Computed values

We ran r²SCAN on AlAs and found that its high-frequency dielectric constant ε_∞ is 8.21, its ionic permittivity is 2.00, its RI is 2.87, its Δn is 0.000, its normal-incidence reflectance below the band gap is 0.233 and its electronic polarisability is 7.72 Å³ per formula unit. As measured, it has an electronic permittivity of 8.48 (zincblende) and a refractive index of 3.1 (zincblende, 300 K).

When TiRh4In3 [I4/mmm] is calculated with r²SCAN (remark: metallic, and in good metals electrons carry most of the heat), the Pugh's ratio B/G is 2.51, the longitudinal sound velocity is 5.15 km s⁻¹, the transverse elastic wave velocity v_t is 2.63 km s⁻¹, the average elastic wave velocity v_m is 2.94 km s⁻¹, the Debye temperature T_D is 348 K and the lower limit of lattice thermal conductivity is 0.91 W m-1 K-1.

When the O 1s photoelectron line of CuTi₂(PO₄)₃ [#167] (reference: IrO2, in space group 136) is calculated with r²SCAN, the electron binding energy with the valence band edge E_v taken as zero is 531.34 eV, the ΔBE is 1.34 eV, the initial-state component of the XPS chemical shift is -0.73 eV and the BE shift due to core-hole screening is 2.07 eV.

We ran r²SCAN on BaSrGaAl [#38] and found that its shortest Ga–Al distance is 2.60 Å, its shortest Sr–Ga distance is 3.42 Å and its shortest Ba–Al distance is 3.51 Å.

We ran r²SCAN on half-Heusler YPtSb and found that its hull distance is 0.0 meV per atom, its atomization energy per atom is 5.47 eV/atom, its ρ is 9.44 g/cm³ and its formation energy with SOC is -1.337 eV/atom.

When rhombohedral BaBiO₃ [#148] (-3% uniaxial strain along [0001]) is calculated with SCAN+rVV10, the average volume per atom is 16 Å3/atom. In experiments on unstrained BaBiO3 (R-3), the volume is 16.52 Å³/atom (diffraction).

When Al replacing Zn in La₂MgZnTe₅ [#36] is calculated with r²SCAN+rVV10 with HSE06 band edges (remark: further charges may be stable), the (+/0) thermodynamic transition level above the valence band edge is 1.34 eV and the (+/0) thermodynamic transition level below the conduction band edge is 0.04 eV.

We ran r²SCAN+rVV10 on CuAs7PS7Br [P21/c] and found that its shortest P–S distance is 2.09 Å, its shortest Cu–P distance is 2.18 Å, its shortest As–S distance is 2.23 Å and its shortest Cu–Br distance is 2.49 Å.

When the Mössbauer hyperfine parameters of 193Ir in Ti₆Fe₅Ir [#71] is calculated with r²SCAN, the iridium isomer shift referenced to metallic iridium is 2.28 mm/s.

When a (121)-oriented surface of Sr₂NiNbO₆ [#87] is calculated with r²SCAN, the E_surf is 1.2 J/m².

When Pt2CoAl [I4/mmm] is calculated with r²SCAN, the ε′(633 nm) is 1.7 and the imaginary part of the dielectric function at 633 nm is 24.

When Ba₃Sr₄(BO₃)₃F₅ [#186] is calculated with r²SCAN, the average atomic basin volume of barium from Bader analysis is 24.5 Å^3, the average atomic basin volume of strontium from Bader analysis is 15.5 Å^3, the average atomic basin volume of boron from Bader analysis is 1.6 Å^3, the average atomic basin volume of oxygen from Bader analysis is 15.1 Å^3 and the average atomic basin volume of fluorine from Bader analysis is 15.1 Å^3.

When Zr₂Pd₃Au [#99] is calculated with r²SCAN, the ρλ along the worst axis is 26.9 ×10⁻¹⁶ Ω m².

When MnNi₇ [#225] is calculated with r²SCAN, the reflectivity at 450 nm is 59 %, the reflectivity at 550 nm is 62 %, the reflectivity at 633 nm is 63 % and the reflectivity at 650 nm is 65 %.

When electrons in InMo3Se3 [P63/m] is calculated with HSE06 + SOC, the S at carrier concentration 1e+20 cm⁻³ and T = 300 K is -27 uV/K and the S at carrier concentration 1e+21 cm⁻³ and T = 300 K is -16 uV/K.

When La3Ni2Zn2Si4 [Immm] is calculated with r²SCAN, the reflectivity at 450 nm is 40 %, the reflectivity at 550 nm is 47 %, the reflectivity at 633 nm is 48 % and the reflectivity at 650 nm is 48 %.

We ran r²SCAN on K2NiF4-type Ca2GeO4 [I4/mmm] and found that its hull distance is 99 meV per atom, its atomization energy per atom is 5.48 eV/atom and its ρ is 4.42 g/cm³. Measurements on it find a density of 4.42 g/cm³ (K2NiF4 type, 298 K, X-ray density, X-ray powder diffraction).

We ran r²SCAN with hybrid band edges on amorphous Sc0.8Pr0.2O1.5 on GaN (remark: a learned potential made the glass; 4f levels left out) and found that its hole barrier height is 0.895 eV.

We ran PET-OMat-S (machine-learned potential) on Sc₂NbAs₃ [#139] and found that its Hill shear modulus is 49.36 GPa, its VRH-averaged elastic modulus E is 127.3 GPa, its C11 is 167.3 GPa, its C12 is 106.1 GPa, its C13 is 32.45 GPa and its C33 is 229.7 GPa.

When the N self-interstitial in Hf₃N₄ [#12] is calculated with r²SCAN with HSE06 band edges (remark: further charges may be stable), the zero-phonon energy for electron capture at a centre of charge +1 is 0.96 eV and the structural relaxation energy after a defect of charge +1 captures an electron is 0.70 eV.

When CoPaTe2 [P1] is calculated with r²SCAN+rVV10, the effective mass of holes at an angle of 3° to [01−1] is 0.39 m0, the hole effective mass at 4° from the a* axis is 1.3 m0 and the effective mass of holes at an angle of 23° to [011] is 5.0 m0.

We ran r²SCAN+rVV10 on RbYbI₃ [#62] and found that its average atomic basin volume of rubidium from Bader analysis is 29.7 Å^3, its average atomic basin volume of ytterbium from Bader analysis is 18.0 Å^3 and its average atomic basin volume of iodine from Bader analysis is 51.2 Å^3.

When Mg₅Ir [#12] is calculated with r²SCAN, the lightness (L*) is 83, the redness (a*) is 2, the colour coordinate b* is -1 and the C* is 2.

We ran r²SCAN on La₄GePTe₂ [#65] and found that its computed bandgap energy is 0.0 eV.

When HoAlO₃ perovskite is calculated with r²SCAN, the heat capacity per unit mass at constant volume and 298 K is 0.375 kJ/(kg K).

When La₂Pd₆Si [#166] is calculated with r²SCAN, the average atomic basin volume of lanthanum from Bader analysis is 19.8 Å^3, the average atomic basin volume of palladium from Bader analysis is 19.4 Å^3 and the average atomic basin volume of silicon from Bader analysis is 12.4 Å^3.

We ran r²SCAN on Yb₂BiO₂(AsO₄) [#36] and found that its shortest As–O distance is 1.70 Å, its shortest Bi–O distance is 2.23 Å and its shortest Yb–O distance is 2.29 Å.

We ran r²SCAN on a neutral P vacancy in HfCrP [Pnma] (P-rich) and found that its unrelaxed defect formation energy is 4.77 eV and its change in total magnetic moment is 1.3 μ_B.

When Tl₂CaCdF₆ [#123] is calculated with r²SCAN+rVV10, the average volume per atom is 17 Å3/atom.

When Li₂MgZnCl₆ [#146] is calculated with r²SCAN + SOC, the spin splitting of the valence band is 25 meV and the spin-orbit-induced spin splitting in the conduction band is 0.00 meV.

When O replacing As in CuPt-ordered GaAs₀.₅P₀.₅ (in the growth that favours it most) is calculated with r²SCAN with HSE06 band edges (remark: further charges may be stable), the defect formation energy ΔH_D,q (q = +1, E_F = E_V) is 1.44 eV, the defect formation energy ΔH_D,q (q = 0, E_F = E_V) is 2.53 eV, the defect formation energy ΔH_D,q (q = -1, E_F = E_V) is 3.47 eV, the defect formation energy ΔH_D,q (q = -2, E_F = E_V) is 5.59 eV and the defect formation energy ΔH_D,q (q = -3, E_F = E_V) is 7.33 eV.

We ran r²SCAN on Nb₅Se₂S₂ [#12] and found that its average atomic basin volume of niobium from Bader analysis is 14.8 Å^3, its average atomic basin volume of selenium from Bader analysis is 24.0 Å^3 and its average atomic basin volume of sulfur from Bader analysis is 20.3 Å^3.